Calculated properties

| crystal | space group | system | theory | remark | result | expt. |
|---|---|---|---|---|---|---|
| ZrNiSi | I4/mmm | (100) surface, 11.1 Å film | PET-OMat-S (machine-learned potential) | - | E_surf 2.15 J m-2 | - |
| Cr3IrN | Pm-3m | Cr 2p core level, reference: chromium, in space group 229 | r2SCAN | - | binding energy with respect to E_F 573.49 eV; chemical shift of the core level -0.77 eV; ΔBE (initial-state contribution) -0.55 eV; final-state contribution to the CLS -0.21 eV | - |
| La2GeSi | Cmc21, No. 36 | - | r2SCAN | - | ⟨q_Bader⟩(La) 1.25 e; ⟨q_Bader⟩(Ge) -1.28 e; ⟨q_Bader⟩(Si) -1.22 e | - |
| CuAlSnSe4 | I-4 | Al vacancy | r²SCAN+rVV10 with HSE06 band edges | further charges may be stable | triple acceptor level (2-/3-) above E_v 1.21 eV; triple acceptor level (2-/3-) below E_c 0.38 eV | - |
| PbTiO4 | I41md, No. 109 | - | r2SCAN | signs depend on the cell's orientation | SHG tensor component d33 4.23 pm/V; SHG tensor component d31 0.20 pm/V | - |
| NaLa(SO4)2·H2O | P3121 | - | r2SCAN | - | band gap pressure coefficient 107 meV/GPa; theoretical hydrostatic deformation potential of the gap (dE_g/dlnV) -5.72 eV; theoretical rate of change of the minimum vertical gap with the natural logarithm of volume -5.84 eV; K 53.6 GPa | - |
| Sc2Mg3Cu2 | Cmmm, No. 65 | - | r2SCAN | elastically unstable | elastic stiffness constant C44 -5.2 GPa; elastic stiffness constant C55 37.5 GPa; elastic stiffness constant C66 53.5 GPa | - |
| Li2AuAlAs2 | Pna21, No. 33 | - | HSE06 | - | theoretical E_g 1.21 eV | - |
| K2PbNi(NO2)6 | Fm-3 | - | r²SCAN+U | - | number of 3d electrons per nickel atom in filled states 8.3; VBM-referenced center of mass of the occupied Ni 3d partial DOS -3.66 eV; number of 2p electrons per nitrogen atom in filled states 2.5; VBM-referenced center of mass of the occupied N 2p partial DOS -7.78 eV; number of 2p electrons per oxygen atom in filled states 4.4; VBM-referenced center of mass of the occupied O 2p partial DOS -4.79 eV | - |
| NaAu(IO3)4 | P1, No. 1 | - | r²SCAN shifted to the HSE06 gap | - | refractive index at 589 nm in a direction 9° from the a axis 2.00; index of refraction at 26° to the b-axis for a wavelength of 589 nm 2.16; index of refraction at 589 nm for light polarized 17° from the c-axis 2.23 | - |
| AuSbSe | C2/m, No. 12 | P = 2 GPa | r2SCAN | - | volume per atom 24.9 Å³ per atom | - |
| Si3Ge (112) (P-4m2) [diamond structure (110)]/KLaTe2 (11-20) (R-3m), fit 2 | - | - | r²SCAN+rVV10 | - | ideal work of separation 0.866 J m-2; smallest cross-interface atomic separation 2.57 Å; interface dipole 1.24 eV | - |
| Gd3U2O10 | Cm | - | r²SCAN+U | - | m_e* at 2° from the ab-plane normal 3.7 m₀; electron effective mass m_e* along the b direction 4.3 m₀ | - |
| film of PbF2 (110) (Fm-3m) on ZnWO4 (110) (P2/c) | - | - | r²SCAN+rVV10 with HSE06 band edges | - | ΔE_v (PbF2 relative to ZnWO4) -0.00266 eV; ΔE_c (PbF2 relative to ZnWO4) 1.08 eV | - |
| Cu4SnP10 | R3m | - | r2SCAN | - | ε_inf 14.3; ε_0 − ε_∞ 1.67; real part of the refractive index 3.78; birefringence 0.144; electronic zero-frequency reflectivity R(0) 0.338; high-frequency polarizability α_∞ 52.9 Å³ per formula unit | - |
| orthorhombic perovskite SmScO3 | - | - | Slack's formula on r²SCAN's elastic constants | - | κ_L (Slack, 300 K) 8.62 W/mK | - |
| InOsO4 | P-421m, No. 113 | - | HSE06 | - | HSE06-calculated average altermagnetic (AM) splitting of opposite-spin bands 0.056 eV | - |
| Tl3YbS3 | P21/m | - | r²SCAN+rVV10 shifted to the HSE06 gap | - | theoretical absorption onset relative to the band gap 0.08 eV; direct absorption onset at α = 10 μm⁻¹ 1.57 eV; direct-transition absorption coefficient α(589 nm) 29 per μm; ideal solar conversion efficiency of a 0.5 micron thick PV cell without phonon-assisted absorption 29.0 % | - |
| Ag6CrF12 | R-3, No. 148 | - | r2SCAN | - | closest Cr–F contact distance 1.88 Å; closest Ag–F contact distance 2.15 Å | - |
| C22H16N2 | P21/c, No. 14 | P = 0.5 GPa | PET-OMAD-S+D3(BJ) (machine-learned potential) | - | volume per atom 9.1 Å³ per atom | C22H16N2 (P21/c) at ambient pressure: volume = 10.29 Å³/atom (120 K, diffraction) |
| HfZrTi2Cr2Ru2 | P-4m2, No. 115 | - | r2SCAN | doubtful | heat of formation -0.31 eV atom⁻¹ | - |
| Na3LiMn2O6 | C2/m, No. 12 | - | r²SCAN+U | - | effective mass of holes at 3° to the a-axis 3.2 m₀; m_h* (∥ b) 3.5 m₀; m_h* (3° from c*) 20 m₀ | - |
| vacancy-ordered double perovskite Cs2PdI6 | - | - | r²SCAN+rVV10 | - | mean phonon frequency ⟨ω⟩ for Cs atoms 52 cm^-1; mean phonon frequency ⟨ω⟩ for Pd atoms 164 cm^-1; mean phonon frequency ⟨ω⟩ for I atoms 72 cm^-1 | - |
| film of CdSiAs2 (101) (I-42d) on CdGeAs2 (101) (I-42d), fit 2 | - | - | r²SCAN+rVV10 with dielectric-dependent hybrid r²SCAN band edges | not checked against measurements | ΔE_v (CdSiAs2 relative to CdGeAs2) -0.27 eV; ΔE_c (CdSiAs2 relative to CdGeAs2) 0.82 eV | - |